DFT results

According to a hybrid's calculation of manganese's light (HSE06 ΔSCF on r2SCAN+U's structure, scaled to measurement), MgCd2SeS2 (Cc) has a Mn²⁺ photoluminescence (PL) energy of 2.16 eV. At the a hybrid's calculation of manganese's light (HSE06 ΔSCF on r2SCAN+U's structure, scaled to measurement) level, cubic perovskite CsMgF3 shows a Mn²⁺ photoluminescence (PL) energy of 2.333 eV. At the a hybrid's calculation of manganese's light (HSE06 ΔSCF on r2SCAN+U's structure, scaled to measurement) level, LuZnGaO4 (P4_122) shows a Mn²⁺ photoluminescence (PL) energy of 2.45 eV. According to a hybrid's calculation of manganese's light (HSE06 ΔSCF on r2SCAN+U's structure, scaled to measurement), CaBi2S2F4 (I4/mmm) has a Mn²⁺ photoluminescence (PL) energy of 2.375 eV.